DFT results

1. Th2Ge in I4/mcm: r2SCAN meta-GGA nearest neighbours (Ge–Ge) 3.04 Å, nearest neighbours (Th–Ge) 3.17 Å
2. PtS4Sn in P2/m, no. 10: r²SCAN+rVV10 gap slope with pressure -201 meV/GPa, computed gap slope with log volume 5.44 eV, computed least direct gap slope with log volume 2.84 eV, hydrostatic bulk modulus 27.0 GPa
3. Bi2MgO4 in C2/m, no. 12, Mg-on-Bi antisite (Mg_Bi), in the growth that favours it most: r²SCAN with HSE06 band edges formation energy with Fermi level in mid gap 1.28 eV
4. Pd2Se in P63/mmc, on the lattice of Pd2Te: DFT-LDA density of states within about 0.2 eV of the Fermi level 0.736 states/eV per atom
5. Pt12AuIn3 in P4/mmm: r2SCAN meta-GGA computed band gap with spin-orbit coupling 0.00 eV
6. bulk Janus 3R-MoSSe: vdW-DF-cx volume 18.7 Å³/atom
7. MoS3 in Imma, no. 74: PET-MAD-S 1.6 (machine-learned potential) volume 19.0 Å³/atom
8. InP/InAs1−xPx (x = 0.3125) interface, (110) orientation, at the in-plane lattice constant of InP: HSE06 + SOC electron barrier from the first layer into the second -0.254 eV, hole barrier from the first layer into the second -0.471 eV, computed first layer's gap 1.384 eV, computed second layer's gap 0.660 eV
9. Bi2SnTi8 in C2/m, no. 12: r2SCAN meta-GGA formation energy -0.21 eV/atom
10. FeSb2 in I4/mcm: r2SCAN meta-GGA log moment slope with log volume 0.80, hydrostatic bulk modulus 79.5 GPa [experimental value: FeSb2 (orthorhombic marcasite-type, Pnnm): bulk modulus 84 GPa (high-pressure compression experiment)]
11. CdBeSe2 in I-42d: r2SCAN meta-GGA energy above hull 29 meV/atom, cohesive energy 3.30 eV/atom, density 5.23 g/cm³
12. Mo2Re2S7Se in P3m1, no. 156, at 1.5 GPa: HSE12s+SOC computed band gap 0.00 eV